Calculated properties

Crystal & Space group & System & Method & Remark & Calculated band gap [eV] & measured \\
\hline
rhombohedral PbS2 & R-3m & - & r2SCAN+D3(BJ) & doubtful: it relaxed to a cell whose proportions differ from the given one's by over 8% & 0.46 & - \\
orthorhombic Pb3Bi2S6 & Cmcm & - & r2SCAN+D3 & - & 0.94 & - \\
orthorhombic Hg4CdSe2Te3 & Imm2 & +1% isotropic strain within the (010) plane & hybrid DFT (HSE06) & - & 0.00 & - \\
tetragonal NaLiCrO4 & I-4 & - & DD-RSH-CAM & - & 7.45 & - \\
hexagonal Nb4InGeN2 & P-6m2 & - & HISS & - & 0.00 & - \\
monoclinic NaSbP2S6 & P2_1/c & - & hybrid DFT (HSE06) & - & 2.80 & - \\
cubic Pt2As2O7 & Fd-3m & - & hybrid DFT (HSE06) & - & 2.10 & - \\
tetragonal CaCu2O2 & I4_1/amd & - & hybrid DFT (HSE06) & - & 2.74 & - \\
rhombohedral Mg7S5Se2 & R-3m & (0001) biaxial strain, ε∥ = -2.4%, ε⊥ = 0 & hybrid DFT (HSE06) & - & 2.84 & - \\
tetragonal BaSe3 & P-42_1m & [100] axis strained uniaxially by +3.6% & sX-LDA & - & 1.35 & unstrained BaSe3 (P-421m): band gap 1.6 eV (powder, optical absorption edge) \\
PuSb & P4/mmm & - & OFR2 & - & 0.00 & - \\
EuY3Se4 & Pmmm & - & hybrid DFT (HSE06) & - & 0.00 & - \\
tetragonal Cd2OTe & I-42d & - & HSE06+D3 & - & 0.57 & - \\
monoclinic C3H15Cl3MnNO3P & P2_1 & - & hybrid DFT (HSE06) & - & 5.35 & - \\
trigonal RbIrS2 & P-3m1 & at the lattice parameters of KIrS2 & DD-r2SCANH & - & 2.50 & - \\
orthorhombic CrPO4 & Pnma & - & hybrid DFT (HSE06) & - & 4.42 & - \\
triclinic C5H10N2O7P2 & P-1 & - & hybrid DFT (HSE06) & - & 6.13 & - \\
monoclinic Rb2SrNpO4 & P2/m & - & DFT (r2SCAN) & - & 1.22 & - \\
monoclinic PuCBr & C2/m & - & hybrid DFT (HSE06) & - & 0.00 & - \\
monoclinic KCoSe2 & C2/c & - & r2SCAN+rVV10 & - & 0.25 & - \\
C13H9CuN3O3S2 & P-1 & - & r2SCAN+rVV10 & - & 1.23 & - \\
Rb3TlPu2O9 & P-3m1 & - & r2SCAN+U & - & 0.95 & - \\
Ag3InGa2Se6 & I-4 & - & hybrid DFT (HSE06) & - & 1.23 & - \\
tetragonal La2Ni3AgAs4 & P-4m2 & - & DFT (r2SCAN) & - & 0.00 & - \\
monoclinic Ta3TeI6Br & Cm & - & HSE06+D3 & - & 1.19 & - \\
Li2NaTaSe2S2 & Fmm2 & - & r2SCAN0 & - & 4.13 & - \\
rhombohedral As2SSe2 & R-3m & at a pressure of 4 GPa & HSE06+D3(BJ) & - & 0.39 & As2SSe2 (amorphous) at ambient pressure: optical gap 1.94 eV \\
tetragonal MgTiPt2Bi2 & I-42d & - & DFT (r2SCAN) & - & 0.00 & - \\
Co2Ni7PtPd2 & I4mm & - & DFT (r2SCAN) & - & 0.00 & - \\
trigonal In5Ga3Te4Se4 & P3m1 & - & HSE06+D3 & - & 0.71 & - \\
tetragonal Li2HgSnTe4 & I-42m & - & hybrid DFT (HSE06) & - & 1.24 & - \\
3R-MoSe2 & R3m & [0001] axis strained uniaxially by -2.4% & r2SCAN0 & - & 2.00 & MoSe2 (3-layer polytype, R3m): optical gap 1.51 eV (nanostructure, 2 layers, photoluminescence) \\